{"compound": "moganite (SiO2)", "system": "+1.5% [100] uniaxial strain", "method": "DFT-PBEsol", "V/N [Å^3/atom]": 13.2, "measured": "unstrained SiO2 (C2/c): volume = 12.67 Å³/atom (298 K, diffraction)"}